Calculated properties

## WS2, interstitial B (B(i)) diffusion, bulk 2H, 1- charge state
r²SCAN results
remark: this method missed its lab check
diffusion barrier in the (0 0 1) plane: 1.57 eV

## BaSO4 [Pnma], holes
r2SCAN with spin–orbit coupling results
remark: The holes are so heavy that they may hop rather than move in bands, which the calculation assumes
peak thermoelectric power factor per relaxation time at 300 K: 8.6 ×10¹⁰ W/(m K² s)
peak thermoelectric power factor per relaxation time at 600 K: 11 ×10¹⁰ W/(m K² s)
peak thermoelectric power factor per relaxation time at 900 K: 11 ×10¹⁰ W/(m K² s)

## orthorhombic KNpO3 [Pnma, #62]
r2SCAN+U results
E_f: -2.94 eV/atom

## aluminum arsenide (001)/VNi2Ga interface
r2SCAN with HSE06 band edges results
remark: this method failed its lab check
φ_Bn: 0.64 eV
φ_Bp: 1.35 eV

## monoclinic KSnFI2 [P2_1/m, #11], +3% biaxial (001) strain at constant perpendicular cell length
SevenNet-l3i5+D3(BJ) (machine-learned potential) results
remark: doubtful: it relaxed to a cell whose proportions differ from the given one's by over 8%; without LO-TO splitting
highest-frequency Γ mode without LO–TO splitting: 329 cm^-1

## cubic ordered InAs0.75P0.25 [P-43m, #215]
HSE06 with spin–orbit coupling results
ratio of electrical conductivity to relaxation time at 600 K without doping: 0.013 ×10¹⁸ per Ω m s
ratio of electrical conductivity to relaxation time at 900 K without doping: 0.15 ×10¹⁸ per Ω m s

## rhombohedral CsScO2 [R-3m, #166]
r2SCAN0 results
calculated band gap: 4.66 eV

## tetragonal AgHg2AlS4 [I-42m, #121], negative charge carriers (e⁻)
HSE06 with spin–orbit coupling results
peak thermoelectric power factor per relaxation time at 300 K: 1.6 ×10¹⁰ W/(m K² s)
peak thermoelectric power factor per relaxation time at 600 K: 4.5 ×10¹⁰ W/(m K² s)
peak thermoelectric power factor per relaxation time at 900 K: 8.0 ×10¹⁰ W/(m K² s)

## orthorhombic Cu2CdSiSe4 [Pmn2_1, #31], Se vacancy defect (VSe), Wyckoff site 4b, x = 0.23, y = 0.16, z = 0.64, growth conditions minimizing the defect formation energy
r2SCAN with HSE06 band edges results
E_f(q = +2, E_F = E_VBM): 1.41 eV
E_f(q = +1, E_F = E_VBM): 2.00 eV
E_f(q = 0, E_F = E_VBM): 1.97 eV
E_f(q = -1, E_F = E_VBM): 3.37 eV
E_f(q = -2, E_F = E_VBM): 4.85 eV

## tetragonal ordered Mg0.8Zn0.2O [I4/m, #87]
MACE-MPA-0 (machine-learned potential) results
bulk modulus K: 154 GPa

## Sr3Mg4Ge4 [Immm], (001) surface
r²SCAN results
surface energy γ: 0.74 J/m²

## hexagonal GeSb2Te4, Sb 3d XPS peak, reference: antimony, in space group 166
r²SCAN results
core-level binding energy referenced to the VBM: 528.76 eV
binding energy shift ΔE_B: 0.56 eV
initial-state CLS: 0.35 eV
BE shift due to core-hole screening: 0.21 eV

## monoclinic In3Ga3Sb2P4 [Cm, #8]
HSE06 results
calculated band gap: 0.73 eV

## ZnGeN2 [R3m]
PET-MAD-S 1.6 (machine-learned potential) results
softest optical mode frequency at q = 0 (negative if unstable): 133.0 cm^-1
directionally averaged lattice thermal conductivity κ_L at 300 K: 55.19 W m⁻¹ K⁻¹
300 K lattice thermal conductivity (LTC) transverse to the c axis: 58.97 W m⁻¹ K⁻¹
κ_L,c(300 K): 47.63 W m⁻¹ K⁻¹
average κ_L at 300 K (isotopically pure): 64.23 W m⁻¹ K⁻¹

## dreyerite (BiVO4)
PBEsol results
atomic volume: 14.3 Å3/atom
lab value: volume = 14.63 Å³/atom (diffraction)

## monoclinic wolframite-type CuWO4 [P2/c], at 300 K
r²SCAN results
force from third-order IFCs as % of that from second-order IFCs at classical thermal displacements: 14
four-phonon share of heat-carrying phonon scattering in per cent: 8
percentage contribution of tunneling to thermal conductivity: 4

## Mg6ZnO7 [I4/mmm]
TASK results
calculated direct gap E_g,dir: 5.692 eV

## cubic Li10B14O25Cl2 [F23, #196]
r²SCAN results
Fröhlich polaron constant α of conduction electrons: 4.31
binding energy of the electron polaron: 395 meV
e⁻ polaron eff. mass: 5.0 mₑ
Fröhlich polaron coupling constant for holes: 9.12
average longitudinal optical (LO) phonon energy: 86 meV

## monoclinic KB21H18 [C2, #5], negative charge carriers (e⁻)
HSE06 with spin–orbit coupling results
peak thermoelectric power factor per relaxation time at 300 K: 7.6 ×10¹⁰ W/(m K² s)
peak thermoelectric power factor per relaxation time at 600 K: 5.9 ×10¹⁰ W/(m K² s)
peak thermoelectric power factor per relaxation time at 900 K: 5.1 ×10¹⁰ W/(m K² s)

## tetragonal WCo3Ni4 [I4/mmm, #139]
EAM (force field) results
C44: 120.0 GPa
isotropic Poisson ratio (VRH): 0.385
longitudinal wave speed c_L in a polycrystal: 4.871 km s⁻¹
aggregate shear-wave velocity V_S: 2.109 km s⁻¹
θ_D from the mean sound velocity: 314.6 K

## tetragonal ScCoAs2 [P4/nmm, #129]
r²SCAN results
Co quadrupolar coupling constant C_Q (absolute value): 1.06 MHz
highest ν_NQR(Co): 0.228 MHz

## orthorhombic V3Ir5 [Cmmm, #65]
r²SCAN results
atomic volume: 13.8 Å3/atom

## BaPdGaAl [R3m]
r²SCAN results
wavelength at the reflectance minimum: 420 nm
dip reflectivity R_dip: 28 %

## triclinic TlAgHg2Cl8 [P-1, #2]
r2SCAN+rVV10 results
energy above the ground-state hull: 24 meV per atom
cohesive energy: 2.28 eV/atom
calculated density: 5.25 g/cm3
spin-orbit-corrected formation energy per atom: -0.813 eV/atom